compound	symmetry	system	theory	volume per atom [Å3/atom]	lab value
orthorhombic Ir3 Pt3 Zr2	No. 47	-	r²SCAN	16	-
orthorhombic In2 Te1	No. 63	+2% equibiaxial strain in (100)	r2SCAN+SOC	32	-
cubic Fe1 Ga1 Mn1 V1	No. 216	under uniaxial strain of +2.4% in the [111] direction	PBEsol	12	-
TaNi3Pt4	I4/mmm	-	r²SCAN	14	-
trigonal As1 In3 N1 Sb1	No. 156	under uniaxial strain of -1% in the [1-100] direction	PBEsol	25	-
Ru2FeSi	P4/mmm	-	r²SCAN	13	-
tetragonal Ni9 Sc2 Ti1	No. 123	-	r²SCAN	12	-
tetragonal Ga4 Li3 Na1 Te8	No. 81	-	HSE06	31	-
trigonal Ca1 O6 Te1 Zr1	No. 149	-	r²SCAN	14	-
monoclinic Bi1 Sc6 Se3	No. 11	-	r²SCAN	23	-
tetragonal Al1 Cu3 S4	No. 121	under uniaxial strain of +0.75% in the [001] direction	HSE06	18	-
orthorhombic Cs1 Na1 O3 Sn1	No. 63	-	r²SCAN	17	-
MgTi4N5	I4/m	-	r²SCAN	9	-
trigonal Ba1 Cd1 Cu2 P2	No. 164	-	HSE06	20	-
orthorhombic Mg1 Ni2 P1	No. 62	-	r²SCAN	13	-
monoclinic Ac1 Cl6 Cs2 K1	No. 14	-	r2SCAN+rVV10	37	-
trigonal Ba4 Cr2 S9 Ta1	No. 150	-	r²SCAN	24	-
Ba2GaTeS5	Cmc21	-	r2SCAN+rVV10	26	-
triclinic C18H11F5	No. 2	-	r2SCAN+rVV10	10	-
orthorhombic ordered W0.5Mo0.5	No. 74	-	r²SCAN	16	-
tetragonal Cl6 In1 Se1 Tl1	No. 82	under uniaxial strain of -1.6% in the [001] direction	MACE-MPA-0 (machine-learned potential)	30	-
Al4B6O15	R3	-	r²SCAN	10	-
monoclinic C6H8N2O2S	No. 14	-	rVV10	10	volume 9.71 Å³/atom (150 K, diffraction)
HfZrPtS6	P3m1	-	BEEF-vdW	23	-
BaCrO4	Pnma	no spin	r2SCAN+U	15	BaCrO4 (Pnma): volume 15.38 Å³/atom (diffraction)
cubic Ge2 S5 Sr1	No. 227	-	r2SCAN+rVV10	25	-
orthorhombic Ba1 S3 V1	No. 63	-	r2SCAN+rVV10	24	volume 21.73 Å³/atom (diffraction)
orthorhombic Al1 Au1 Cu2	No. 47	-	PBEsol	14	-
BaSrGeAs2	P21	-0.75% biaxial strain in the (001) plane	r²SCAN	30	-
trigonal Mg2 N9 Zr7	No. 164	-	r²SCAN	12	-
Rb2GeTe3	C2/m	-	r2SCAN+rVV10	41	-
tetragonal Cu3 In4 Sn1	No. 99	-	r²SCAN	20	-